DFT results

N$_7$Ti$_2$Zr$_5$ in #139 was studied in r2SCAN+SOC, where its E$_f$ equals -1.90 eV/atom.
H8Fe3P2O12 in P21/c was studied in TPSSh, where its largest on-site spin moment equals 3.665 μ_B. In the lab, it shows an ordered moment of 4.6 μB (for Fe, neutron diffraction).
Within r2SCAN + spin-orbit coupling, CuGePS in #160 (remark: The undoped crystal's own electrons and holes change the coefficient by 10 μV/K or more up to 10¹⁹ per cm³ at 300 K, up to 10²⁰ at 600 K and up to 10²⁰ at 900 K, and the second set's often at heavier doping and lower temperature too. Those values, of which some even have their sign reversed, hang on the gap, and on giving electrons and holes the same relaxation time. r2SCAN usually makes a gap too narrow. HSE06 gives these bands a gap of 0.63 eV) is found to have an intrinsic Seebeck coefficient at 300 K of -80 μV/K, an intrinsic Seebeck coefficient at 600 K of -79 μV/K and an intrinsic Seebeck coefficient at 900 K of -84 μV/K.
Within r2SCAN, Ag$_2$Ba$_2$F$_2$SeTe in #99 is found to have a maximum Pockels coefficient r$_{max}$ of 1.29 pm/V, a max. electro-optic FOM (n³r) of 18.1 pm/V and a max. EO figure of merit n³r/ε$_r$ (ε$_r$ parallel to the field) of 1.36 pm/V.
Within r2SCAN, La2Rh5PdB4 in Pmmm is found to have a mass per unit volume of 9.46 g/cm3, an energy above the lowest-energy combination of other phases of 69 meV per atom, an E$_{coh}$ per atom of 6.01 eV/atom and a total density of states (TDOS) at E$_F$ of 0.35 per eV per atom.
LaTaON2 in P21/c was studied in r2SCAN, where its magnitude of e²qQ/h at the Ta site equals 1338 MHz, its max. NQR freq. (Ta) equals 287 MHz, its EFG tensor eigenvalue V$_{zz}$ for O equals 2.10 ×10²¹ V/m², its η$_Q$(O) equals 0.58, its magnitude of e²qQ/h at the O site equals 1.30 MHz and its max. NQR freq. (O) equals 0.368 MHz.
Within r2SCAN+rVV10, AgBr$_6$NaSn in #149 is found to have a conduction-band effective mass parallel to the ab plane of 0.59 m0 and a c-axis electron effective mass of 0.44 m0.
Within r2SCAN, CaTiF$_6$ (calcium hexafluorotitanate) in #225 is found to have a frequency of the most intense IR-active phonon of 552 cm-1, a maximum IR mode intensity of 2833 km/mol, an IR intensity summed over all modes of 3783 km/mol and a frequency of the highest polar LO mode of 703 cm-1.
Cl$_4$Cu$_2$Zn in #111 was studied in PBEsol, where its volume equals 20.8 Å³/atom.
Within r2SCAN, AgGa$_4$IrY$_2$ in #38 is found to have an Y 4d partial density of states at the Fermi level per eV per Y atom of 0.61, an Ir 5d partial density of states at the Fermi level per eV per Ir atom of 0.44, an Ag 4d partial density of states at the Fermi level per eV per Ag atom of 0.059, a Ga 4s partial density of states at the Fermi level per eV per Ga atom of 0.024 and a Ga 4p partial density of states at the Fermi level per eV per Ga atom of 0.26.
Within r2SCAN+rVV10, ZnS2O6Cl2 in P-3 is found to have an electron effective mass m* of 1.40 m0.
Ba$_5$Sn$_2$Te$_2$ in #64 was studied in r2SCAN+rVV10, where its E$_f$ equals -1.42 eV/atom.
Within r2SCAN+U, Ce$_2$LiO$_6$Ti in #14 is found to have a magnitude of e²qQ/h at the Ti site of 9.46 MHz and a max. NQR freq. (Ti) of 1.83 MHz.
Ru(10$\bar{1}$0) [P6$_3$/mmc] deposited on CaCO$_3$(10$\bar{1}$4) [R$\bar{3}$c] was studied in r2SCAN+rVV10 with HSE06 band edges (remark: this method failed a lab check: a barrier's change between two metals on one substrate), where its Schottky barrier height for electrons equals 3.41 eV and its Schottky barrier height for holes equals 3.72 eV.
A Cd-on-P antisite in chalcopyrite cadmium silicon phosphide was studied in HSE06 (remark: further charges may be stable), where its ε(+3/+2) − E$_v$ equals 0.02 eV, its E$_c$ − ε(+3/+2) equals 1.99 eV, its ε(+2/+1) − E$_v$ equals 0.28 eV, its E$_c$ − ε(+2/+1) equals 1.73 eV, its ε(+1/0) − E$_v$ equals 1.35 eV and its E$_c$ − ε(+1/0) equals 0.66 eV.
Within r2SCAN+U+rVV10, O1-nickel dioxide is found to have a net magnetization of 0.00 μB per atom.
AgO$_8$ScW$_2$ in #15 was studied in r2SCAN, where its EFG tensor eigenvalue V$_{zz}$ for W equals 26.3 ×10²¹ V/m² and its η$_Q$(W) equals 0.26.
Within r2SCAN+U, NbNiO$_6$Pt in #102 is found to have a volume of 11.0 Å³/atom.
BiCa$_2$FeO$_6$ in #12 was studied in r2SCAN+U, where its K/G equals 2.27, its longitudinal sound velocity v$_L$ equals 6.41 km/s, its shear-wave speed c$_s$ equals 3.37 km/s, its average elastic wave velocity v$_m$ equals 3.77 km/s, its θ$_D$ equals 484 K and its minimum phonon thermal conductivity equals 1.4 W/mK.
C$_{14}$H$_9$Cu$_2$N$_5$S$_2$ in #2 was studied in r2SCAN+rVV10, where its first-order pressure coefficient of the electronic gap equals -47.7 meV/GPa, its calculated band gap volume deformation potential equals 0.99 eV, its calculated derivative of the smallest direct gap with respect to ln V equals 0.92 eV and its bulk modulus of elasticity equals 20.8 GPa.
Within PBEsol+DMFT at 600 K with a fixed double counting, In$_2$NiPt$_5$ in #139 (double counting: fixed, kelvin: 600) is found to have a smaller of the magnetic-ion shares of the valence and conduction band edge states in DMFT, taken as 0 when no gap exists or a wide band sets it of 0.00 %.
cubic Laves phase Cr$_2$Ta (+0.75% biaxial strain parallel to (111)) was studied in PET-OMat-S (machine-learned potential), where its softest optical mode frequency at q = 0 (negative if unstable) equals 148.4 cm-1.
RhSbS3 in Pnma was studied in r2SCAN, where its elastic stiffness C11 equals 65.7 GPa, its elastic stiffness C12 equals 39.5 GPa, its elastic stiffness C13 equals 31.4 GPa, its elastic stiffness C22 equals 155 GPa, its elastic stiffness C23 equals 35.0 GPa and its elastic stiffness C33 equals 83.4 GPa.
Rh$_3$Te$_2$ in #63 was studied in r2SCAN, where its ε″(633 nm) equals 20.
P-type transport in O$_5$TeW in #9 was studied in r2SCAN + spin-orbit coupling, where its thermopower at 300 K for a doping level of 1e+18 cm⁻³ equals 577 μV/K, its thermopower at 300 K for a doping level of 1e+19 cm⁻³ equals 381 μV/K, its thermopower at 300 K for a doping level of 1e+20 cm⁻³ equals 206 μV/K and its thermopower at 300 K for a doping level of 1e+21 cm⁻³ equals 86 μV/K.
spinel sodium tungstate was studied in r2SCAN+rVV10, where its volume equals 13.2 Å³/atom. As measured, it has a volume of 13.59 Å³/atom (298 K, diffraction).
Within r2SCAN, BaSrPdSi3 in Fmmm is found to have an unscreened Drude plasma energy of 2.93 eV, an unscreened plasma energy (minimum over polarisation directions) of 1.60 eV, a lowest plasmon frequency of 11.90 eV, a solar-weighted absorptance of an optically thick sample of 57 %, a VLT (10 nm film) of 50 % and a width of the hyperbolic frequency range of 0.00 eV.
CrPS4 in P-1 was studied in r2SCAN+rVV10, where its average net Bader charge per Cr atom equals 1.40 e, its average net Bader charge per P atom equals 1.66 e and its average net Bader charge per S atom equals -0.76 e.
A K dopant on a Ba site in yavapaiite-type BaGeO$_8$P$_2$ was studied in r2SCAN with HSE06 band edges (remark: further charges may be stable), where its ε(0/-1) − E$_v$ equals 1.31 eV and its E$_c$ − ε(0/-1) equals 5.23 eV.
Within r2SCAN, CaGaNY$_2$ in #123 is found to have an Y 4d electron count per atom (filled states) of 1.8, a band center ε_4d − E$_F$ of occupied Y states of -2.04 eV, a Ga 4s electron count per atom (filled states) of 1.3, a band center ε_4s − E$_F$ of occupied Ga states of -5.75 eV, a Ga 4p electron count per atom (filled states) of 2.9 and a band center ε_4p − E$_F$ of occupied Ga states of -1.09 eV.
Within r2SCAN+rVV10 shifted to the HSE06 gap, Au$_2$Cu$_2$Se$_7$ in #2 is found to have a real part of the refractive index at 589 nm with the electric field 55° off the a axis of 3.04, a refractive index at 589 nm in a direction 28° from the b axis of 2.75 and a n(589 nm) at 26° from c of 4.35.
Within LDA, AsB$_2$N in #115 (remark: without LO-TO splitting) is found to have a highest phonon wavenumber at q = 0 (without LO–TO splitting) of 850 cm-1.